With r²SCAN+rVV10, we obtain for HfIn4Te4 in #148 a 5p-projected electron count per Te site in the occupied bands of 4.3 and a tellurium 5p band centre (filled states only, valence band top at zero) of -2.73 eV. With PBEsol, we obtain for thallium arsenic selenide in #160 a ΔEf of -0.26 eV/atom. Calculations on Zn2Sn2GeO8 in C2 with rigid-ion Morse (force field) yield a highest phonon frequency at q = 0 for the cell used in the calculation of 818.0 cm⁻¹. Calculations on Rb2SrTe4U in #10 with r²SCAN+rVV10 yield a ΔEf of -1.42 eV/atom. With r²SCAN, we obtain for Ca3ScSe4 in #65 a density of states at the Fermi level of 0.31 per eV per atom. With PBEsol, we obtain for Ag4CaPd in #216 a Hill-averaged Poisson ratio of 0.333, a longitudinal acoustic velocity (polycrystalline average) of 4.075 km/s, a shear sound speed (polycrystalline) of 2.038 km/s and a Debye temperature (elastic) of 256.9 K. Calculations on AgGa3Sr4 in #25 with r²SCAN yield a calculated E_gap of 0.00 eV. Calculations on AuCrS2 in R3m with r²SCAN yield an antiferromagnetic-to-paramagnetic transition temperature of 70 K, a magnetic ordering temperature in the mean-field approximation of 140 K, a Weiss temperature θW of 110 K, an energy span of the magnon dispersion of 40 meV, a maximum magnon velocity of 2.6 km/s and a velocity of the slowest spin waves of 0.79 km/s. When AuCrS2 (R-3m) is measured, the Néel temperature is 47 K. Calculations on I-42d CuInSe2(110) grown on P-4m2 InGaAs2(100) [zincblende (110)] with HSE06 (remark: not checked against measurements) yield a valence-band edge of the film above that of the substrate of -0.23 eV and a conduction-band edge of the film above that of the substrate of -0.09 eV. Calculations on MgFe2NiC in P4/mmm with r²SCAN + spin-orbit coupling yield an anisotropy constant K of 1.02 MJ/m³ and a magnetic anisotropy ΔE of 0.18 meV per magnetic atom. With r²SCAN, we obtain for Co4CuSc5 in #123 an elastic constant C11 of 182 GPa, an elastic constant C12 of 51.9 GPa, an elastic constant C13 of 62.0 GPa, an elastic constant C33 of 170 GPa, an elastic constant C44 of 56.3 GPa and an elastic constant C66 of 57.5 GPa. Calculations on ISTm in #59 with r²SCAN+rVV10 shifted to the HSE06 gap (remark: 4f levels left out) yield a photon energy hν at the 1 per micron onset of direct absorption of 3.84 eV, a calculated absorption threshold measured from the band-gap energy of 0.38 eV, a photon energy hν at the 10 per micron onset of direct absorption of 4.04 eV, a direct-transition absorption coefficient α(589 nm) of 0.00 per μm and a theoretical maximum power conversion efficiency of a 0.5 μm thick solar cell from direct absorption of 0.2 %. Calculations on CuFeGe2Ni in #51 with r²SCAN yield a modulus of elasticity in shear of 74.2 GPa, an elastic modulus (E) of 189 GPa, a Poisson ratio of 0.27, a mass per unit volume of 8.18 g cm⁻³, a bulk modulus −V(∂P/∂V) of 139 GPa and a universal anisotropy index A^U of 0.22. With r²SCAN+U, we obtain for Ca2CoPoO6 in P21/c a convex hull distance ΔE_hull of 54 meV per atom, a mass per unit volume of 5.91 g cm⁻³ and a formation enthalpy with spin-orbit coupling of -1.957 eV/atom. With HISS, we obtain for Al3Fe5 in #65 (uniaxial strain ε = +1.5% along [001]) (remark: doubtful: the cells may be in different spin or electronic states, so their differences needn't come from the stated change) a net magnetization of 1.58 μB per atom. Calculations on a random alloy of Pd0.25Ni0.75Te2 in P-3m1 with r²SCAN+rVV10 yield a ΔEf of -0.27 eV/atom.